Computed values

At the r2SCAN+rVV10 shifted to the HSE06 gap level, RaSeS2 (P-421m, tetragonal) shows a calculated absorption threshold measured from the band-gap energy of 0.30 eV, a photon energy at which the direct absorption coefficient reaches 10 μm⁻¹ of 3.56 eV, a direct optical absorption coefficient α at λ = 589 nm of 0.00 per μm and an ideal PCE at 0.5 μm absorber thickness (direct transitions only) of 9.7 %.
According to r2SCAN+rVV10, C16H17CuNO4S (P-1, triclinic) has a mean N Bader volume of 12.6 Å³, a mean H Bader volume of 6.6 Å³, a mean Cu Bader volume of 9.2 Å³, a mean C Bader volume of 10.1 Å³, a mean O Bader volume of 15.3 Å³ and a mean S Bader volume of 25.7 Å³.
At the r2SCAN+rVV10 with HSE06 band edges level, a nickel dopant on a cadmium site (Ni_Cd) in wurtzite cadmium selenide (optimal growth conditions for forming the defect) shows a defect formation enthalpy with the Fermi energy at midgap of 0.69 eV.
According to r2SCAN shifted to the HSE06 gap, Na5CaH7 (Cmcm, orthorhombic) has an a-axis refractive index at 589 nm of 1.75, a nb(589 nm) of 1.74 and a n (E ∥ c, λ = 589 nm) of 1.75.
At the HSE06 level, a cobalt dopant on a tantalum site (Co_Ta) (10-fold site) in ditantalum silicide (Pnma, orthorhombic) (1 out of 16) shows a substitutional energy of 1.00 eV.
At the r2SCAN with HSE06 band edges level, the copper vacancy (V_Cu) in kesterite copper magnesium tin selenide (growth environment most conducive to this defect, lattice site 2c (0, 0.5, 0.25)) shows an E_form at the VBM (q = 0) of 0.87 eV and an E_form at the VBM (q = -1) of 0.92 eV.
According to r2SCAN+D4, Nb5Ga3 (I4/mcm, tetragonal) has an average volume per atom of 16.7 A^3/atom. Experimentally, Nb5Ga3 (I4/mcm) has a volume of 16.78 Å³/atom (diffraction).
At the PBEsol level, Lu4SnC2Bi (P-6m2, hexagonal) shows an enthalpy of formation of -0.66 eV atom⁻¹.
According to r2SCAN+rVV10, Fm-3m Pd(110)/I41/amd TbPO4(100) (remark: this method failed a lab check: work of separation) has an interfacial work of separation of 0.966 J/m^2.
At the r2SCAN+DMFT at 600 K with a fixed double counting level, Mn2Ni2SiAs (R3m) (double counting: fixed, kelvin: 600) shows a relative DMFT spectral weight of the magnetic ions at the poorer gap edge (taken as 0 for no gap or a gap set by a wide band) of 0.00 %.
According to r²SCAN, LaPdAu4 (F-43m) has a DOS at the Fermi level of 0.59 per eV per atom.
According to HISS, a (001) film of Rh4Pd (about 14 Å thick ({110} on the underlying cubic axes), with Pt for the outermost Rh) has an E_vac − EF of 5.45 eV.